When VSnAs2 [#194] is calculated with r2SCAN+rVV10, the heat of formation is -0.14 eV atom⁻¹.

We ran DFT (r2SCAN) on IrCu3Zn4 [#51] and found that its heat of formation is -0.14 eV atom⁻¹.

When PdPuO4 [P21/c] is calculated with DFT (r2SCAN), the heat of formation is -1.91 eV atom⁻¹.

When TaAu3Zn2 [#123] is calculated with DFT-PBEsol, the heat of formation is -0.19 eV atom⁻¹.

We ran r2SCAN+rVV10 on NdFeO3 [#62] and found that its heat of formation is -2.81 eV atom⁻¹. In experiments on it, the formation enthalpy is -1358 kJ/mol (298.15 K, solid-state electrochemical cells and DSC).

When Co5GaB2 [Immm] is calculated with MACE-MPA-0 (machine-learned potential), the heat of formation is -0.20 eV atom⁻¹.

When K3GaSe3 [#12] is calculated with r2SCAN+rVV10, the heat of formation is -1.26 eV atom⁻¹.

We ran DFT (r2SCAN) on SrTi3Au5 [#63] and found that its heat of formation is -0.38 eV atom⁻¹.

When In2S2Se [#166] is calculated with MACE-MPA-0+D3(BJ) (machine-learned potential), the heat of formation is -0.63 eV atom⁻¹.

When TiNbMn2Si2 [#31] is calculated with DFT (r2SCAN), the heat of formation is -0.62 eV atom⁻¹.

When KEuSiS4 [#4] is calculated with optB88-vdW, the heat of formation is -1.40 eV atom⁻¹.

When Cu8P [#139] is calculated with DFT (r2SCAN), the heat of formation is 0.01 eV atom⁻¹.

When Ti4SiN3 [#194] is calculated with DFT (r2SCAN), the heat of formation is -1.62 eV atom⁻¹.

When RbClO3 [R3m] is calculated with DFT-PBE, the heat of formation is -0.73 eV atom⁻¹. In the lab, RbClO3 (R3m) shows a formation enthalpy of -392.4 kJ/mol (298 K).

We ran revTPSS on ZnAl4 [#87] and found that its heat of formation is 0.02 eV atom⁻¹.

We ran hybrid DFT (HSE06) on Cd3SnSeTe3 [P4/mmm] and found that its heat of formation is -0.39 eV atom⁻¹.